Computed values

## InPuO4 [Cmmm]
DFT (r2SCAN) results
electron density of states mass: 11 m_e
effective density of conduction states at 300 K: 9.1e+20 per cm³
distance to the next conduction band of its spin: 0.04 eV
hole mass: 2.0 m_e
hole density of states mass: 3.0 m_e
effective density of valence states at 300 K: 1.3e+20 per cm³

## monoclinic Nb5V3S20 [#8]
r2SCAN+rVV10 results
barrier to sliding: 3.86 meV/Å²
barrier to sliding, at the harder gap if there are two: 3.86 meV/Å²

## V6Cr5In [Immm]
DFT (PBEsol) results
volume: 12.7 Å³ per atom

## hexagonal MgHfTaN3 [#186], (10-10)-oriented surface
DFT (r2SCAN) results
surface energy: 2.12 J/m²

## trigonal Sm2O2Se [#164]
DFT (r2SCAN) results
nearest neighbours (Sm–O): 2.33 Å
nearest neighbours (Sm–Se): 3.03 Å

## TbMnSi [P4/nmm]
DFT (r2SCAN) results
remark: 4f moments left out
log moment slope with log volume: 0.62
hydrostatic bulk modulus: 85.5 GPa

## cubic Cs2InCrCl6 [#225]
r2SCAN+U+rVV10 results
distance to the next valence band of its spin: 0.74 eV

## triclinic Er4(Te4O10)(SO4)4 [#2]
DFT (r2SCAN) results
volume: 14.8 Å³ per atom
experimental value: volume 14.58 Å³/atom (100 K, diffraction)